crystal & space group & system & experiment & method & remark & result \\
\hline
C$_{8}$H$_{8}$NO$_{9}$Pr & P$\bar{1}$, triclinic & - & - & r2SCAN+rVV10 & - & effective electron mass at 3° to the a direction 1.9 mₑ; m$_{e}$* at 8° from b 5.6 mₑ \\
Ag(100)/Bi$_{2}$In$_{4}$S$_{9}$(100) interface & - & - & - & r2SCAN+rVV10 with HSE06 band edges & this method failed a lab check: a barrier's change between two metals on one substrate & Schottky barrier to the conduction band -0.225 eV; Schottky barrier to the valence band 2.53 eV \\
Ag$_{4}$Sn & C2/m, monoclinic & - & Ag4Sn (Mg type (hP2), P63/mmc): density 10 g/cm³ & r²SCAN & - & a-axis length 9.264 Å; unit cell dimension b 4.254 Å; unit-cell edge length c 6.539 Å; D$_{calc}$ 9.890 g/cm3; mean NN distance 2.910 Å; lattice parameter β (conventional cell) 134.2 deg \\
MgSO$_{4}$·H$_{2}$O & C2/c, monoclinic & p-type carriers & - & HSE06 + spin-orbit coupling & The holes are so heavy that they may hop rather than move in bands, which the calculation assumes & thermoelectric power (TEP) at 600 K with doping of 1e+18 per cubic centimetre 817 μV/K; thermoelectric power (TEP) at 600 K with doping of 1e+19 per cubic centimetre 618 μV/K; thermoelectric power (TEP) at 600 K with doping of 1e+20 per cubic centimetre 421 μV/K; thermoelectric power (TEP) at 600 K with doping of 1e+21 per cubic centimetre 230 μV/K \\
La2Ni7 & P63/mmc & - & Debye temperature 280 K (hexagonal Ce2Ni7 type, single crystal, calorimetric, relaxation calorimetry) & r²SCAN & metallic, and in good metals electrons carry most of the heat & K/μ 2.74; longitudinal sound velocity v$_{L}$ 4.74 km/s; transverse sound velocity 2.35 km/s; Debye sound velocity v$_{D}$ 2.63 km/s; Debye temperature (Θ$_{D}$) 320 K; minimum lattice thermal conductivity 0.88 W m-1 K-1 \\
Ag$_{6}$ZnSb & P4/mmm, tetragonal & - & - & r²SCAN & - & shear modulus μ 17.8 GPa; modulus of elasticity 50.1 GPa; lateral contraction ratio ν 0.41; D$_{calc}$ 9.65 g/cm3; modulus of hydrostatic compression 92.9 GPa; universal anisotropy index (5G_V/G$_{R}$ + K$_{V}$/K$_{R}$ − 6) 4.0 \\
PdAl$_{5}$ & I4/mcm, tetragonal & - & - & PBEsol & - & incompressibility 100 GPa \\
InGaO$_{3}$ & R$\bar{3}$, rhombohedral & - & - & r²SCAN & - & shear modulus μ 80.7 GPa; modulus of elasticity 214 GPa; lateral contraction ratio ν 0.32; D$_{calc}$ 6.94 g/cm3; modulus of hydrostatic compression 200 GPa; universal anisotropy index (5G_V/G$_{R}$ + K$_{V}$/K$_{R}$ − 6) 0.53 \\
Mg6MnSe8 & Fm-3m & - & - & r²SCAN & - & incompressibility 58 GPa \\
HfNbBi & C2/m, monoclinic & - & - & r²SCAN & - & plasma frequency 3.42 eV; v$_{F}$,rms 3.82 ×10⁵ m/s; ρ$_{0}$ × λ 18.6 ×10⁻¹⁶ Ω m²; plasma frequency along the direction where it is lowest 2.07 eV; largest principal value of ω$_{p}$ 4.61 eV; ρλ product along the best axis 10.6 ×10⁻¹⁶ Ω m² \\
Y2InC & R-3m & - & - & r²SCAN & - & mean atomic volume 22.9 Å3/atom \\
RbCuI$_{2}$Br$_{6}$ & P$\bar{1}$, triclinic & - & - & r2SCAN+rVV10 & - & electron effective mass m$_{n}$* (density of states) 3.0 mₑ; 300 K effective density of conduction-band states N$_{C}$ 1.3e+20 per cm³; CB1–CB2 separation 1.92 eV; valence-band hole effective mass 4.9 mₑ; hole DOS effective mass 7.4 mₑ; effective DOS N$_{v}$ (T = 300 K) 5e+20 per cm³ \\